Simulation summary

At the DFT-r2SCAN level, tetragonal ThRu2GeSi in No. 107 shows a plasma frequency of 4.38 eV, a root-mean-square Fermi velocity of 5.44 ×10⁵ m/s, a λ × ρ_0 of 14.8 ×10⁻¹⁶ Ω m², a lowest plasma frequency ω_p of 3.45 eV, a largest principal plasma frequency of 5.82 eV and a ρ × λ (best axis) of 9.13 ×10⁻¹⁶ Ω m².
According to HSE06 with spin–orbit coupling, p-type conduction in stannite-type Cu2ZnSiTe4 has an absolute Seebeck coefficient S(T = 300 K) at doping level N = 1e+18 cm⁻³ of 417 μV/K, an absolute Seebeck coefficient S(T = 300 K) at doping level N = 1e+19 cm⁻³ of 233 μV/K, an absolute Seebeck coefficient S(T = 300 K) at doping level N = 1e+20 cm⁻³ of 85 μV/K and an absolute Seebeck coefficient S(T = 300 K) at doping level N = 1e+21 cm⁻³ of 30 μV/K.
In experiments on Cr2N (P-31m), the bulk modulus is 275 GPa (powder, synchrotron X-ray diffraction in a diamond anvil cell). At the DFT-r2SCAN level, trigonal Cr2N in No. 162 shows a B_0 of 178 GPa.
At the DFT-r2SCAN level, orthorhombic Sc3Co6P5 in No. 59 shows a mean atoms-in-molecules (AIM) charge on Sc of 1.62 e, a mean atoms-in-molecules (AIM) charge on Co of -0.08 e and a mean atoms-in-molecules (AIM) charge on P of -0.88 e.
According to DFT-r2SCAN, triclinic SrCaBiAmO6 in No. 2 has a formation energy relative to the convex hull of 40 meV/atom, an E_coh per atom of 5.08 eV atom⁻¹, a mass per unit volume of 7.43 g/cc and an energy of formation including the spin-orbit interaction of -2.540 eV atom⁻¹.
At the DFT-r2SCAN level, monoclinic Y5Mg in No. 8 shows a B_0 of 40 GPa.
At the r2SCAN+rVV10 level, cubic Li (100) on orthorhombic Pd3S (111), coincidence cell 4 shows a separation work of 2.70 J m⁻², a shortest nearest-neighbor distance across the interface of 2.25 Å and a junction contact potential of -1.58 eV.
At the DFT-PBEsol level, A-La2O3 shows a frequency of the lowest Γ-point optical mode (negative values denote imaginary frequencies) of 104.0 cm⁻¹, an average κ_L at 300 K of 4.117 W/mK, a κ_L perpendicular to c at 300 K of 4.160 W/mK, a c-axis component of the lattice thermal conductivity tensor at 300 K of 4.031 W/mK and a lattice thermal conductivity (κ_xx + κ_yy + κ_zz)/3 at 300 K with one isotope per element of 4.118 W/mK.